Compound, Space group, System, Method, Remark, Result, observed
B2 YZn, Pm-3m, -, DFT-PBEsol, -, electron-phonon interaction constant lambda 0.780; electron mean free path at 300 K 1.962 nm, -
fcc Ir, Fm-3m, -, DFT-PBEsol, doubtful, electron-phonon interaction constant lambda 0.397, "electron–phonon coupling constant = 0.33 (by McMillan's formula, from Tc and Debye temperature, assuming mu* = 0.13)"
Sc3In, Pm-3m, -, DFT-PBEsol, -, electron-phonon interaction constant lambda 0.857; electron mean free path at 300 K 2.025 nm, -
face-centered cubic Rb, -, -, DFT-PBEsol, -, electron-phonon interaction constant lambda 0.139; electron mean free path at 300 K 22.09 nm, -
rock-salt LaSe, -, -, DFT-PBEsol, -, electron-phonon interaction constant lambda 0.370; electron mean free path at 300 K 6.864 nm, "electron–phonon coupling constant = 0.42 (by McMillan's formula, quoted in Table S2 with specific-heat data)"
Be, No. 194, (101̄0) in-plane biaxial strain of +0.75%, DFT-PBEsol, -, electron-phonon interaction constant lambda 0.170; electron mean free path at 300 K 59.66 nm, unstrained Be (P63/mmc): electron–phonon coupling constant = 0.24 (crystalline state)
Na, No. 229, shear strain of +3.38% between the [110] and [001] directions, DFT-r2SCAN, -, electron-phonon interaction constant lambda 0.165; electron mean free path at 300 K 47.07 nm, unstrained Na (Im-3m): electron–phonon coupling constant = 0.16 (recommended thermodynamic lambda)
rock-salt ScS, Fm-3m, at 2 GPa, DFT-PBEsol, doubtful, electron-phonon interaction constant lambda 0.718, "ScS (rocksalt, Fm-3m) at ambient pressure: electron–phonon coupling constant = 0.61 (ceramic, by McMillan's formula, specific heat with McMillan formula)"